Calculated properties

DFT (r2SCAN) predicts that Li$_2$Ag$_2$ZnF$_6$ in #12 has a zinc electric field gradient (V$_{zz}$) of 1.72 ×10²¹ V/m², a Zn-site field-gradient asymmetry parameter of 0.22, a modulus of the zinc nuclear quadrupole coupling e²Qq/h of 5.07 MHz and a highest ν$_{NQR}$(Zn) of 1.51 MHz. r²SCAN+rVV10 gives NpTeCl$_9$ in #2 a Te-site field-gradient asymmetry parameter of 0.04. DFT (r2SCAN) gives a (11-1)-oriented surface of CaMnSi$_2$O$_6$ in #15 a surface energy of 1.04 J m-2. DFT (r2SCAN) predicts that Ag4Zn3 in P6/mmm has a ρλ along the worst axis of 10.0 ×10⁻¹⁶ Ω m². DFT (r2SCAN) predicts that Rb$_3$TaO$_4$ in #62 has an average on-site force constant of Rb of 39 N/m, an average on-site force constant of Ta of 831 N/m and an average on-site force constant of O of 204 N/m. DFT (r2SCAN) predicts that ordered Sc$_{0.5}$In$_{0.5}$N in #31 ((2,2) superlattice) has a bulk elastic modulus of 143 GPa. HSE06 with spin–orbit coupling predicts that the InSb/MgSe$_{0.0625}$Te$_{0.9375}$ heterojunction on InSb(110) (remark: this method failed a lab check: barrier for electrons) has a CBO (MgSe$_{0.0625}$Te$_{0.9375}$ relative to InSb) of 1.174 eV. Measurements on Ni2CuSn (Fm-3m) find a volume of 13.05 Å³/atom (diffraction). DFT (PBEsol) predicts that Ni2CuSn in P4/mmm has a volume per atom of 12.8 Å3/atom. DFT (r2SCAN) predicts that Fr2In2(Te4O10)(TeO3)2 in P-1 has a 5p-projected electron count per Te site in the occupied bands of 2.0, an occupied Te 5p band center relative to the valence band maximum of -3.93 eV, a 2p-projected electron count per O site in the occupied bands of 5.0 and an occupied O 2p band center relative to the valence band maximum of -2.26 eV. r²SCAN+rVV10 gives C3H4CdIN3S in P21/c a cadmium electric field gradient (V$_{zz}$) of -7.17 ×10²¹ V/m², a Cd-site field-gradient asymmetry parameter of 0.87, a sulfur electric field gradient (V$_{zz}$) of 21.5 ×10²¹ V/m², a S-site field-gradient asymmetry parameter of 0.71, a modulus of the sulfur nuclear quadrupole coupling e²Qq/h of 36.1 MHz and a highest ν$_{NQR}$(S) of 19.5 MHz. DFT (r2SCAN) gives MgW$_4$Ir$_5$ in #123 a plasma frequency ω$_p$ of 6.30 eV, a root mean square (RMS) electron velocity on the Fermi surface of 7.14 ×10⁵ m/s, a ρλ of 9.27 ×10⁻¹⁶ Ω m², an ω$_p$,min of 4.80 eV, a largest principal value of ω$_p$ of 6.93 eV and an electrical resistivity times electron mean free path (ρ·λ) for transport along the best axis of 7.65 ×10⁻¹⁶ Ω m². GW (G0W0@r²SCAN) predicts that SrNb$_6$O$_{16}$ in #38 has a calculated electronic band gap of 3.17 eV. In the lab, WSe2 (P63/mmc) shows a formation enthalpy of -190 kJ/mol (at 298 K). BLYP predicts that 2H-tungsten diselenide (remark: it relaxed far from the starting structure) has a formation energy per atom of -0.51 eV/atom. DFT (r2SCAN) predicts that Pr$_4$Mg$_5$Ge$_6$ in #36 has a formation energy per atom of -0.71 eV/atom. r²SCAN+rVV10 shifted to the HSE06 gap gives Sr$_3$GeS$_4$ in #25 a calculated onset–gap separation (E$_{onset}$ − E$_{gap}$) of 0.04 eV, an optical absorption edge at 10 μm⁻¹ (direct transitions only) of 1.91 eV, a coefficient of direct absorption for 589 nm light of 8.0 per μm and an ideal PCE at 0.5 μm absorber thickness (direct transitions only) of 25.2 %. DFT (PBEsol) predicts that CdLaAu$_2$Zn$_2$ in #164 (under uniaxial strain of +2.25% in the [11-20] direction, other dimensions fixed) has an electronic DOS in a window of about ±0.2 eV centered on the Fermi energy of 0.547 states/eV per atom, an E$_{strained}$ − E$_{unstrained}$ of 4.918 meV/atom and a uniaxial stress (+ tensile, − compressive) of 3.244 GPa. DFT (r2SCAN) gives Ca$_2$YSbO$_6$ in #148 (T = 300 K) a phononic part of the thermal conductivity of 4.1 W/m·K, a phonon thermal conductivity of the isotopically pure crystal of 4.1 W/m·K, a lattice thermal conductivity including grain-boundary scattering (100 nm grains) of 3.0 W/m·K, a lattice contribution to the thermal diffusivity of 1.7 mm²/s, a volumetric specific heat at constant volume of 2.45 MJ/(m³ K) and a heat-capacity-weighted anharmonic linewidth (% of frequency) of 3.8. r²SCAN+U gives KTl$_2$WF$_6$ in #14 a Curie point T$_c$ of 0.65 K, a MFA critical temperature T$_c$ of 0.83 K, a Curie-Weiss temperature θ$_{CW}$ of 0.83 K, an energy span of the magnon dispersion of 0.23 meV, a spin wave stiffness parameter D$_{sw}$ of 0.94 meV Å² and an exchange stiffness A of 0.01 pJ/m. DFT (r2SCAN) gives Sr$_3$Au$_6$Sn$_2$Si in #164 a wavelength of the reflectance dip of 550 nm and a reflectance R(λ$_{dip}$) of 46 %. hybrid DFT (HSE06) gives a (010)-oriented surface of Cs$_2$Al$_2$As$_2$O$_7$ in #44 (Cs$_2$O termination above AlO, from the bulk band edges) a VBM depth below vacuum of 4.47 eV. r²SCAN+rVV10 predicts that Cu2SnTe3 in Fdd2 has a tin electric field gradient (V$_{zz}$) of -8.71 ×10²¹ V/m² and a Sn-site field-gradient asymmetry parameter of 0.73. r²SCAN with spin–orbit coupling predicts that Hg3SeS2 in Cc (remark: The undoped crystal's own electrons and holes change the coefficient by 10 μV/K or more up to 10¹⁹ per cm³ at 300 K, up to 10²⁰ at 600 K and up to 10²⁰ at 900 K, and the second set's often at heavier doping and lower temperature too. Those values, of which some even have their sign reversed, hang on the overlap, and on giving electrons and holes the same relaxation time. r2SCAN can close a real gap) has a S (undoped, highest-σ direction, 300 K) of -38 μV K⁻¹, a S (undoped, highest-σ direction, 600 K) of -34 μV K⁻¹, a S (undoped, highest-σ direction, 900 K) of -29 μV K⁻¹, an undoped Seebeck coefficient along the second-best conducting direction at 300 K of -47 μV K⁻¹, an undoped Seebeck coefficient along the second-best conducting direction at 600 K of -38 μV K⁻¹ and an undoped Seebeck coefficient along the second-best conducting direction at 900 K of -32 μV K⁻¹. DFT (r2SCAN) gives SrMg$_4$In in #51 an electronic DOS at the Fermi energy of 0.32 per eV per atom. r²SCAN+rVV10 shifted to the HSE06 gap gives SrAu$_2$SiSe$_4$ in #23 a calculated onset–gap separation (E$_{onset}$ − E$_{gap}$) of 1.22 eV, an optical absorption edge at 10 μm⁻¹ (direct transitions only) of 3.00 eV, a coefficient of direct absorption for 589 nm light of 0.35 per μm and an ideal PCE at 0.5 μm absorber thickness (direct transitions only) of 9.0 %.